{"formula": "Ta2NbN3", "sg": "P-6m2", "xc": "PET-OMAD-S (machine-learned potential)", "min. optical phonon freq. at Γ (imag. as negative) [cm-1]": 116.5, "αV/3 (300 K) [ppm/K]": 5.376, "CTE perpendicular to c at 300 K [ppm/K]": 5.799, "linear thermal expansion coefficient parallel to the c axis at 300 K [ppm/K]": 4.530, "mean Gruneisen parameter ⟨γ⟩ (300 K)": 1.671, "isobaric heat capacity at 300 K [J/(mol K)]": 115.20}
{"formula": "BaSr₂Hg₃", "sg": "P3̄m1, No. 164", "xc": "GGA-PBEsol", "αV/3 (300 K) [ppm/K]": 23.15, "mean Gruneisen parameter ⟨γ⟩ (300 K)": 1.643, "isobaric heat capacity at 300 K [J/(mol K)]": 156.18, "absolute entropy at 298.15 K [J/(mol K)]": 338.82}
{"formula": "GdGeSbO6", "sg": "P312", "xc": "PBEsol, harmonic", "upper edge of the PBEsol phonon spectrum [cm-1]": 708, "most negative imaginary-mode wavenumber calculated with the PBEsol functional (0 if none) [cm-1]": 0, "softest optical mode frequency at q = 0 in GGA-PBEsol (negative if unstable) [cm-1]": 131, "constant-volume heat capacity at 298 K (PBEsol, harmonic approximation) [J/(mol K)]": 168.3}
{"formula": "CsWSbO₆", "sg": "Ima2, No. 46", "xc": "PBEsol, quasi-harmonic to first order, at constant pressure", "PBEsol specific heat at constant pressure at 300 K [J/(mol K)]": 172.8}
{"formula": "antifluorite K₂O", "lab value": "heat capacity 77.4 J/(mol K) (298.15 K), standard entropy 96 J/(mol K) (298 K)", "xc": "PET-OMAD-S (machine-learned potential)", "αV/3 (300 K) [ppm/K]": 39.24, "mean Gruneisen parameter ⟨γ⟩ (300 K)": 2.025, "isobaric heat capacity at 300 K [J/(mol K)]": 76.11, "absolute entropy at 298.15 K [J/(mol K)]": 106.17}
{"formula": "LaOsPO", "sg": "P4/nmm, No. 129", "xc": "PBEsol, quasi-harmonic to first order, at constant pressure", "PBEsol specific heat at constant pressure at 300 K [J/(mol K)]": 88.0}
{"formula": "Ba4Te3Se", "sg": "Pm-3m", "xc": "PET-OMAD-S (machine-learned potential)", "αV/3 (300 K) [ppm/K]": 18.27, "mean Gruneisen parameter ⟨γ⟩ (300 K)": 1.748, "isobaric heat capacity at 300 K [J/(mol K)]": 202.48, "absolute entropy at 298.15 K [J/(mol K)]": 403.92}
{"formula": "Ti₃Nb₂BP₃", "sg": "P6₃/mcm, No. 193", "xc": "a learned potential, quasi-harmonic to first order, at constant pressure, on a structure that the potential relaxed and DFT didn't", "heat capacity at constant pressure at 300 K by a learned potential [J/(mol K)]": 194.4}
{"formula": "Lu₃ThSn₂C₂", "sg": "P3m1, No. 156", "xc": "PBEsol, quasi-harmonic to first order, at constant pressure, with the electrons' part, if any", "PBEsol specific heat at constant pressure at 300 K [J/(mol K)]": 185.6}
{"formula": "Pb2SnS2Se", "sg": "P-3m1", "xc": "GGA-PBEsol", "min. optical phonon freq. at Γ (imag. as negative) [cm-1]": 42.13, "αV/3 (300 K) [ppm/K]": 22.22, "CTE perpendicular to c at 300 K [ppm/K]": 25.03, "linear thermal expansion coefficient parallel to the c axis at 300 K [ppm/K]": 16.59, "mean Gruneisen parameter ⟨γ⟩ (300 K)": 2.481, "isobaric heat capacity at 300 K [J/(mol K)]": 153.12}
{"formula": "antiperovskite Sr3PbO", "sg": "Pm-3m", "xc": "PET-OMAD-S (machine-learned potential)", "min. optical phonon freq. at Γ (imag. as negative) [cm-1]": 70.33, "αV/3 (300 K) [ppm/K]": 16.96, "mean Gruneisen parameter ⟨γ⟩ (300 K)": 1.517, "isobaric heat capacity at 300 K [J/(mol K)]": 121.80, "absolute entropy at 298.15 K [J/(mol K)]": 207.05}
{"formula": "TaMo₂", "sg": "I4/mmm, No. 139", "xc": "GGA-PBEsol", "min. optical phonon freq. at Γ (imag. as negative) [cm-1]": 168.0, "αV/3 (300 K) [ppm/K]": 4.861, "CTE perpendicular to c at 300 K [ppm/K]": 4.810, "linear thermal expansion coefficient parallel to the c axis at 300 K [ppm/K]": 4.964, "mean Gruneisen parameter ⟨γ⟩ (300 K)": 1.553, "isobaric heat capacity at 300 K [J/(mol K)]": 71.10}
{"formula": "Co₃NiSi₈", "sg": "Pm3̄m, No. 221", "xc": "PET-OMAD-S (machine-learned potential)", "αV/3 (300 K) [ppm/K]": 8.094, "mean Gruneisen parameter ⟨γ⟩ (300 K)": 1.605, "isobaric heat capacity at 300 K [J/(mol K)]": 254.3, "absolute entropy at 298.15 K [J/(mol K)]": 233.0}
{"formula": "RbKF₂", "sg": "P4/mmm, No. 123", "xc": "GGA-PBEsol", "αV/3 (300 K) [ppm/K]": 35.47, "mean Gruneisen parameter ⟨γ⟩ (300 K)": 1.716, "isobaric heat capacity at 300 K [J/(mol K)]": 100.80, "absolute entropy at 298.15 K [J/(mol K)]": 150.16}
{"formula": "rock salt LaP", "case": "P = 6 GPa", "lab value": "LaP (Fm-3m) at ambient pressure: heat capacity 44.36 J/(mol K) (single crystal, 300 K, relaxation calorimetry)", "xc": "GGA-PBEsol", "αV/3 (300 K) [ppm/K]": 6.198, "mean Gruneisen parameter ⟨γ⟩ (300 K)": 1.200, "isobaric heat capacity at 300 K [J/(mol K)]": 47.04, "absolute entropy at 298.15 K [J/(mol K)]": 63.04}
{"formula": "HAlO₂", "sg": "Pmn2₁, No. 31", "lab value": "Al2O3(H2O) (diaspore, Pnma): heat capacity 25.22 cal/(mol K) (298 K), standard entropy 70.54 J/(mol K) (298 K); HAlO2 (Pnma): linear thermal expansion coefficient 7.7 10⁻⁶/K (along b, 300 K, XRD by Sugiura et al.)", "xc": "GGA-PBEsol", "min. optical phonon freq. at Γ (imag. as negative) [cm-1]": 267.1, "αV/3 (300 K) [ppm/K]": 6.619, "mean Gruneisen parameter ⟨γ⟩ (300 K)": 1.181, "isobaric heat capacity at 300 K [J/(mol K)]": 51.52, "absolute entropy at 298.15 K [J/(mol K)]": 32.968}